Calculated properties

tetragonal Hf3Pt4Bi2Sb2 (I-42m), hole carriers by HSE06 + spin-orbit coupling => maximum PF/τ at 300 K 13 ×10¹⁰ W/(m K² s), maximum PF/τ at 600 K 30 ×10¹⁰ W/(m K² s), maximum PF/τ at 900 K 45 ×10¹⁰ W/(m K² s)
γ-titanium aluminide by DFT-r2SCAN => formation enthalpy -0.45 eV per atom [experiment: formation enthalpy = -72.7 kJ/mol]
Se in place of Si at the interface of NiSi(001) on Si(001), 1.12×10¹⁴ per cm² by DFT-r2SCAN (remark: a nearly equal site gives another shift; an idealized interface; this method failed its lab check) => ΔSBH for electrons (doped − undoped) -0.13 eV
Y8P3NS3 (R-3m) by DFT-r2SCAN (remark: metallic, and in good metals electrons carry most of the heat) => Pugh's ratio B/G 1.51, compressional wave velocity 6.12 km s⁻¹, transverse acoustic velocity 3.63 km s⁻¹, average acoustic velocity 4.02 km s⁻¹, Debye characteristic temperature 424 K, κ_min 0.94 W/m-K
triclinic C9H14N2O2S2 (P-1) by r²SCAN+rVV10 => stiffness coefficient c44 6.7 GPa, stiffness coefficient c55 2.5 GPa, stiffness coefficient c66 1.3 GPa, stiffness coefficient c14 -2.1 GPa, stiffness coefficient c15 1.7 GPa, stiffness coefficient c16 -0.2 GPa
rhombohedral ThPuBr6 (R-3) by r²SCAN+U => mean Bader atomic volume of thorium 21.7 Å^3, mean Bader atomic volume of plutonium 25.2 Å^3, mean Bader atomic volume of bromine 41.4 Å^3
CaCu2S2 (P-3m1) by DFT-r2SCAN => hole effective mass in the Fröhlich model 0.70 m_0, me* (Fröhlich model) 0.22 m_0
Ca2NiZn7 (P-4m2) by DFT-r2SCAN => Ca-site Vzz 0.67 ×10²¹ V/m², η of the EFG at Ca 0.00, magnitude of the Ca quadrupole coupling constant 0.657 MHz, highest Ca NQR frequency 0.141 MHz, Ni-site Vzz -1.18 ×10²¹ V/m², η of the EFG at Ni 0.00
orthorhombic Sr2TbAlSe5 (Cmc21), Sr vacancy defect, 4a site (0, 0.12, 0), most favorable growth conditions for the defect by r²SCAN+rVV10 with HSE06 band edges (remark: further charges may be stable) => formation energy with the Fermi level at midgap 1.25 eV
Cs2VAt5 (Fmm2) by r²SCAN+rVV10 => E_hull 61 meV atom⁻¹, mass density 5.65 g/cm3, formation energy E_f calculated with spin–orbit coupling (SOC) -0.887 eV per atom
rhombohedral IrCo3Si4 (R3) by DFT-HSE06 => calculated energy gap 0.00 eV
Al2O3–SiO2–HfO2 glass (43.9 mol% Al2O3, 46 mol% SiO2, 10.1 mol% HfO2) by r²SCAN+rVV10 (remark: a learned potential made the glass) => ρ 3.311 g/cm3, elastic modulus 116.826 GPa, avg. CN of cations 4.427, mean bond length ⟨d⟩ 1.779 angstrom, energy of formation from the elements -3.135 eV per atom
CsH2AsO4 (Fdd2), electrons by r²SCAN + spin-orbit coupling => thermoelectric power at 900 K and a carrier density of 1e+18 cm⁻³ -551 μV/K, thermoelectric power at 900 K and a carrier density of 1e+19 cm⁻³ -354 μV/K, thermoelectric power at 900 K and a carrier density of 1e+20 cm⁻³ -170 μV/K
SrPtGe3 (I4mm) by DFT-r2SCAN => stiffness coefficient c11 135 GPa, stiffness coefficient c12 60.2 GPa, stiffness coefficient c13 67.7 GPa, stiffness coefficient c33 142 GPa, stiffness coefficient c44 42.7 GPa, stiffness coefficient c66 36.9 GPa
orthorhombic MgSnSiO5 (Pnma) by r²SCAN+rVV10 => formation enthalpy -2.58 eV per atom
WIr/ZnO(10-10) interface by DFT-r2SCAN => areal energy density of the interface 2.11 J/m²
SrSbSe2F (P4/nmm) by HSE06 + spin-orbit coupling => intrinsic σ/τ along the a axis at 300 K 4.3 ×10¹⁸ per Ω m s, intrinsic σ/τ along the a axis at 600 K 12 ×10¹⁸ per Ω m s, intrinsic σ/τ along the a axis at 900 K 20 ×10¹⁸ per Ω m s
EuVO4 (I41/a) by DFT-r2SCAN => averaged Eu self-IFC 177 N/m, averaged V self-IFC 700 N/m, averaged O self-IFC 218 N/m
MgZr2Au6 (C2/m) by DFT-r2SCAN => ε2 at 3 eV excluding the intraband (Drude) term 14, ε2 at 5 eV excluding the intraband (Drude) term 11
SrV2SbO8 (C2/m) by r²SCAN+U => stiffness coefficient c44 47.2 GPa, stiffness coefficient c55 30.8 GPa, stiffness coefficient c66 27.0 GPa, stiffness coefficient c15 -22.5 GPa, stiffness coefficient c25 -12.8 GPa, stiffness coefficient c35 -9.1 GPa
Mg3Pd2AuIn3 (P-62m) by DFT-r2SCAN => shear modulus 37.9 GPa, Young's modulus E 99.2 GPa, lateral contraction ratio ν 0.31, mass density 8.18 g/cm3, K 83.2 GPa, universal anisotropy 0.59
orthorhombic ordered InP0.8Sb0.2 (Imm2) by GFN1-xTB (tight binding) => atomic volume 27.8 A^3/atom
orthorhombic silver indium sulfide, interstitial H by DFT-HSE06 => (+/0) donor level above the valence band 1.58 eV, (+/0) donor level below the conduction band 0.02 eV
(10-10) rhombohedral cesium hexafluorobromate surface (R-3) by r²SCAN+rVV10 => surface energy 0.19 J/m²